DFT results

[DFT-r2SCAN] Cd4SSe2Te [Amm2], 8 GPa: calculated band gap = 0.8 eV
[DFT-HSE06] MgZrMoO6 [P42nm]: calculated band gap = 3.0 eV
[DFT-HSE06] ZnPbK2Cl6 [R-3]: calculated band gap = 4.1 eV
[DFT-HSE06] Mn2Ga2Si, (0001) film, about 10 Å thick (on the ordered crystal's own axes): calculated band gap = 0.0 eV
[DFT-HSE06] Ni13Sr18O42 [P1]: calculated band gap = 2.3 eV
[optB86b-vdW] SrPbO3 (strontium plumbate) [I4/mcm]: calculated band gap = 0.2 eV; vs measured: SrPbO3 (Pnma): band gap = 1.76 eV (optical)
[DFT-HSE06] In2Ga3P2Bi3 [R3m]: calculated band gap = 0.0 eV
[DFT-HSE06] W2HfSe4Te2 [P3m1]: calculated band gap = 0.0 eV
[r2SCAN+rVV10] Sn4NiPd [P4/mmm]: calculated band gap = 0.0 eV
[HISS] RhLi3O4 [Cmmm] (remark: not the ground state): calculated band gap = 2.3 eV
[PBEsol+DMFT] SnPd [P6/mmm], same cell size and shape as AgSn: calculated band gap = 0.0 eV; vs measured: unstrained SnPd (B31, Pnma): band gap = 0 eV (a metal, no gap)
[DFT-HSE06] Ba3Sc2Bi4 [C2/m]: calculated band gap = 0.7 eV